First-principles data

Compound  lab value  Theory  Debye temp. [K]
full-Heusler Ni2HfSn  Debye temperature 280 K (calorimetric, low-temperature specific heat)  HSE06+D3  341
body-centered cubic Ta  Debye temperature 256 K (polycrystal, calorimetric, T^3 term of normal-state heat capacity in 3 T)  HSE06+D3  279
iron pyrite (FeS2)  Debye temperature 630 K (cubic, calorimetric)  HSE06+D3  759